At the r²SCAN level, LaSbO4 (C2/c) shows a phonon entropy S_ph(50 K) of 7.8 J/(mol K), a phonon entropy S_ph(100 K) of 30.0 J/(mol K), a phonon entropy S_ph(200 K) of 79.2 J/(mol K), a phonon entropy S_ph(298 K) of 121.2 J/(mol K), a phonon entropy S_ph(600 K) of 211.8 J/(mol K) and a phonon entropy S_ph(1000 K) of 284.4 J/(mol K).

At the r²SCAN level, AgSc(SeO₄)₂ (#12) shows a Cv (T = 50 K) of 58 J/(mol K), a Cv (T = 100 K) of 114 J/(mol K), a Cv (T = 200 K) of 184 J/(mol K), a Cv (T = 298 K) of 222 J/(mol K), a Cv (T = 600 K) of 271 J/(mol K) and a Cv (T = 1000 K) of 288 J/(mol K).

In experiments on MoP (P-6m2), the Sommerfeld coefficient is 2.38 mJ/(mol K²) (from the heat capacity, on a single crystal) and the density is 7.5 g/cm³. According to r²SCAN, MoP (molybdenum monophosphide) (#109) has an energy above the ground-state hull of 46 meV/atom, an atomisation energy per atom of 5.17 eV/atom, an electronic density of states at the Fermi level N(E_F) of 0.59 per eV per atom, a Sommerfeld parameter γ from the bare DOS at E_F of 2.80 mJ/(mol K²) and a ρ_calc of 7.29 g/cm^3.

According to PBEsol+DMFT, a (110)-oriented ZrNbO₄ surface (#109) (4.8 Å slab) has an electronic specific heat coefficient C_el/T of 8.112 mJ/(mol K²).

According to GGA-PBEsol, MgCd2STe2 (Cm) has a lowest optical-branch frequency at the BZ center (negative for an imaginary mode) of 39.75 1/cm, an isotropically averaged linear thermal expansion coefficient (TEC) at room temperature of 3.895 ppm/°C, a macroscopic Grüneisen parameter at room temperature of 0.406, a Cp (300 K) of 142.20 J/(mol K) and an entropy at 298.15 K of 247.50 J/(mol K).

At the PBEsol+DMFT level, Sr₂RuAgN (#123) shows an electronic specific heat coefficient C_el/T of 4.955 mJ/(mol K²).

At the r²SCAN level, Sr2Pd6Ge (P-3m1) shows an energy above the ground-state hull of 51 meV/atom, an atomisation energy per atom of 4.15 eV/atom, an electronic density of states at the Fermi level N(E_F) of 0.28 per eV per atom, a Sommerfeld parameter γ from the bare DOS at E_F of 5.94 mJ/(mol K²) and a ρ_calc of 8.60 g/cm^3.

At the PBEsol+DMFT level, CoIrPt2Cu2 (Cm) (2 + 2 superlattice) shows an electronic specific heat coefficient C_el/T of 57.336 mJ/(mol K²).